Simulation summary

r2SCAN predicts that ScYCa2S4 (space group P2/m) has a shear modulus of 54.3 GPa, a Young's modulus of 133 GPa, a Poisson ratio of 0.22, a density of 3.39 g/cm³, a hydrostatic bulk modulus of 79.6 GPa and a universal anisotropy index of 0.67. r2SCAN + SOC predicts that Ca2AsI (space group R-3m) has a undoped conductivity over relaxation time (a, 900 K) of 0.00025 ×10¹⁸ per Ω m s and a undoped conductivity over relaxation time (c, 900 K) of 0.00019 ×10¹⁸ per Ω m s. r2SCAN predicts that Cu3In2(PO4)4 (space group P21/c) (at 600 K) has a lattice thermal conductivity (a) of 2.1 W/(m K), a lattice thermal conductivity (b) of 2.6 W/(m K) and a lattice thermal conductivity (c) of 2.2 W/(m K). In the lab, Pd3Si (Pnma) shows a = 5.735, b = 7.555, c = 5.26 Å (diffraction, on the paper's own axes). optB88-vdW predicts that Pd3Si (space group Pnma) has a lattice constant a of 5.827 Å, a lattice constant b of 7.629 Å and a lattice constant c of 5.355 Å. r2SCAN gives delta-Al3Ni2 a field gradient Vzz (Ni) of -0.20 ×10²¹ V/m², a field gradient's asymmetry (Ni) of 0.00, a quadrupole coupling size (Ni) of 0.794 MHz and a highest NQR line (Ni) of 0.397 MHz. PBEsol predicts that CuAg4 (space group Immm) (remark: without LO-TO splitting) has a highest zone-center phonon of 178 cm⁻¹. r2SCAN predicts that In9Zn2Ca3 (space group Immm) has a field gradient Vzz (Zn) of 1.17 ×10²¹ V/m², a field gradient's asymmetry (Zn) of 0.29, a quadrupole coupling size (Zn) of 3.46 MHz and a highest NQR line (Zn) of 1.02 MHz. r2SCAN gives Ba2NiHg (space group R3m) a formation energy of -0.19 eV per atom. HSE06 predicts that Sn2Ba3S7 (space group P21/c) has a theoretical least direct gap of 3.33 eV, a theoretical band gap with spin-orbit coupling of 3.31 eV and a theoretical least direct gap with spin-orbit coupling of 3.31 eV. optB88-vdW gives SnPd2Mg4Ge (space group P-6m2) a theoretical band gap of 0.00 eV. r2SCAN+rVV10 shifted to the HSE06 gap gives C10H17NO5S (space group C2) a refractive index at 589 nm (along b) of 1.61, a refractive index at 589 nm (at 7° from c) of 1.69 and a refractive index at 589 nm (nearly perpendicular to the bc plane) of 1.75. r2SCAN gives orthorhombic bismuth triborate (at 600 K) a cubic forces at classical thermal displacements percent of harmonic of 14, a four phonon percent of heat carrying phonons scattering of 10 and a tunnelling percent of conductivity of 32.